Simulation summary

UTlH2Br8 (P-1, triclinic); r2SCAN+rVV10 (remark: has imaginary modes; without LO-TO splitting); highest phonon wavenumber at q = 0 (without LO–TO splitting): 2303 cm⁻¹
gamma-H4NBr (P4/nmm); HSE06+D3 (remark: without LO-TO splitting); highest phonon wavenumber at q = 0 (without LO–TO splitting): 3298 cm⁻¹ [lab value: H4NBr (phase II, disordered cubic (CsCl type), P-43m): highest zone-centre phonon 3135 cm⁻¹ (single crystal, 300 K, F2 N-H stretch (nu3), highest Raman-active fundamental, Raman scattering)]
MgNb2O6 (Pnma); HSE (remark: without LO-TO splitting); highest phonon wavenumber at q = 0 (without LO–TO splitting): 937 cm⁻¹ [lab value: MgNb2O6 (Pbcn): highest zone-centre phonon 906.8 cm⁻¹ (powder, doped, Raman)]
Bi4STe5 (Cm, monoclinic); MACE-MPA-0+D3(BJ) (machine-learned potential) (remark: without LO-TO splitting); highest phonon wavenumber at q = 0 (without LO–TO splitting): 203 cm⁻¹
Cu4PdTa (F-43m, cubic); EAM (force field) (remark: without LO-TO splitting); highest phonon wavenumber at q = 0 (without LO–TO splitting): 390 cm⁻¹
infinite-layer CuSrO2; r²SCAN (remark: without LO-TO splitting); highest phonon wavenumber at q = 0 (without LO–TO splitting): 515 cm⁻¹ [lab value: CuSrO2 (Cmcm): highest zone-centre phonon 580 cm⁻¹ (single crystal, polarized far-infrared reflectivity fit)]
ZnCd3S3Te (Pm, monoclinic), (010) biaxial strain, ε = +1%; Stillinger-Weber (force field) (remark: without LO-TO splitting); highest phonon wavenumber at q = 0 (without LO–TO splitting): 421 cm⁻¹
GeSi (Pmma, orthorhombic); r²SCAN (remark: without LO-TO splitting); highest phonon wavenumber at q = 0 (without LO–TO splitting): 486 cm⁻¹ [lab value: Si0.5Ge0.5 (diamond-type random alloy, Fd-3m): highest zone-centre phonon 490 cm⁻¹ (film, 300 K, Raman scattering)]
IrTaTi2 (P42/mmc, tetragonal); PET-MAD-S 1.6 (machine-learned potential) (remark: without LO-TO splitting); highest phonon wavenumber at q = 0 (without LO–TO splitting): 302 cm⁻¹
BaAs (P-6m2, hexagonal); PET-OMAD-S (machine-learned potential) (remark: without LO-TO splitting); highest phonon wavenumber at q = 0 (without LO–TO splitting): 172 cm⁻¹
AgLuSSe (R-3m, rhombohedral), (11-20) biaxial strain, ε = +1.5%; GGA-PBEsol (remark: without LO-TO splitting); highest phonon wavenumber at q = 0 (without LO–TO splitting): 300 cm⁻¹
Bi2Mg3CaN6 (P1, triclinic); PET-OMat-S (machine-learned potential) (remark: without LO-TO splitting); highest phonon wavenumber at q = 0 (without LO–TO splitting): 627 cm⁻¹
AlRh3Gd2 (R-3m, rhombohedral); GGA-PBEsol (remark: without LO-TO splitting); highest phonon wavenumber at q = 0 (without LO–TO splitting): 379 cm⁻¹
PtSrTeO6 (P312, trigonal); SevenNet-l3i5 (machine-learned potential) (remark: without LO-TO splitting); highest phonon wavenumber at q = 0 (without LO–TO splitting): 648 cm⁻¹
Al2PSb (P3m1, trigonal), (0001) in-plane biaxial strain of +3%, no out-of-plane cell relaxation; PET-OMAD-S (machine-learned potential) (remark: without LO-TO splitting); highest phonon wavenumber at q = 0 (without LO–TO splitting): 382 cm⁻¹
Zn4SiS6 (Cc, monoclinic); r²SCAN (remark: without LO-TO splitting); highest phonon wavenumber at q = 0 (without LO–TO splitting): 601 cm⁻¹
Nb4Mn (I4/m); r²SCAN (remark: without LO-TO splitting); highest phonon wavenumber at q = 0 (without LO–TO splitting): 254 cm⁻¹
SrGaAlSe4 (P4/nbm); MACE-MPA-0 (machine-learned potential) (remark: without LO-TO splitting); highest phonon wavenumber at q = 0 (without LO–TO splitting): 375 cm⁻¹
CuNiTe (F-43m, cubic); r²SCAN (remark: without LO-TO splitting); highest phonon wavenumber at q = 0 (without LO–TO splitting): 217 cm⁻¹
NiDyB4 (I4/mmm, tetragonal); r²SCAN (remark: without LO-TO splitting); highest phonon wavenumber at q = 0 (without LO–TO splitting): 1142 cm⁻¹
FeBiY2O7 (Imma, orthorhombic); r2SCAN+U (remark: has imaginary modes; without LO-TO splitting); highest phonon wavenumber at q = 0 (without LO–TO splitting): 683 cm⁻¹
Al2CaP2 (P63/mmc, hexagonal); r²SCAN (remark: without LO-TO splitting); highest phonon wavenumber at q = 0 (without LO–TO splitting): 450 cm⁻¹
CrNa4SbO6 (C2, monoclinic); r2SCAN+U (remark: without LO-TO splitting); highest phonon wavenumber at q = 0 (without LO–TO splitting): 608 cm⁻¹
CuAgS (Pnma, orthorhombic); r²SCAN (remark: without LO-TO splitting); highest phonon wavenumber at q = 0 (without LO–TO splitting): 343 cm⁻¹
ZnPb2F6 (P42/ncm, tetragonal); r²SCAN (remark: has imaginary modes; without LO-TO splitting); highest phonon wavenumber at q = 0 (without LO–TO splitting): 510 cm⁻¹
AgAsO3 (C2/m, monoclinic); r²SCAN (remark: without LO-TO splitting); highest phonon wavenumber at q = 0 (without LO–TO splitting): 742 cm⁻¹
MgGeSe2 (P63mc, hexagonal); r2SCAN+rVV10 (remark: without LO-TO splitting); highest phonon wavenumber at q = 0 (without LO–TO splitting): 318 cm⁻¹
TiMgDy2O6 (P21/c, monoclinic); r2SCAN+rVV10 (remark: without LO-TO splitting); highest phonon wavenumber at q = 0 (without LO–TO splitting): 711 cm⁻¹
CuYOTe (P4/nmm, tetragonal); HSE (remark: without LO-TO splitting); highest phonon wavenumber at q = 0 (without LO–TO splitting): 490 cm⁻¹
GaTaOCl4 (C2, monoclinic); rVV10 (remark: without LO-TO splitting); highest phonon wavenumber at q = 0 (without LO–TO splitting): 511 cm⁻¹
NiAs-type AlAs (P63/mmc, hexagonal), (0001) biaxial strain, ε = -1.2%; GGA-PBEsol (remark: without LO-TO splitting); highest phonon wavenumber at q = 0 (without LO–TO splitting): 364 cm⁻¹ [lab value: unstrained AlAs (zinc blende, F-43m): highest zone-centre phonon 363 cm⁻¹ (Raman)]
AgYSrTe3 (Cmcm, orthorhombic); r²SCAN (remark: without LO-TO splitting); highest phonon wavenumber at q = 0 (without LO–TO splitting): 168 cm⁻¹